Computed values

NaHg2GaS4 (#5) by optB88-vdW => calculated band gap Eg 1.0 eV
BaScIrO6 (#149) by HSE => calculated band gap Eg 1.3 eV
Mn4IrSi3N8 (P-4) by r²SCAN => calculated band gap Eg 0.0 eV
trirutile-type MgBi2O6, biaxially strained by -0.5% in the (001) plane by CAM-B3LYP => calculated band gap Eg 4.0 eV; vs lab value: unstrained MgBi2O6 (P42/mnm): band gap 1.8 eV (powder, optical band gap)
CsGdCrS3 (Cmcm) by r2SCAN+rVV10 => calculated band gap Eg 0.7 eV
BaCuAs (#194) by HSE => calculated band gap Eg 0.2 eV
CeSn (#194) by HSE03 => calculated band gap Eg 0.0 eV
Tm15H4O15F11 (#156) by HSE (remark: 4f levels left out) => calculated band gap Eg 4.3 eV
BiMn2O2(AsO4) (#62) by HSE => calculated band gap Eg 3.1 eV
Co2NiZn (#99) by HSE => calculated band gap Eg 0.0 eV
LiB6C (Amm2) by r²SCAN => calculated band gap Eg 1.5 eV
Mn5ZnGa4 (P4/mmm) by GGA-PBEsol => calculated band gap Eg 0.0 eV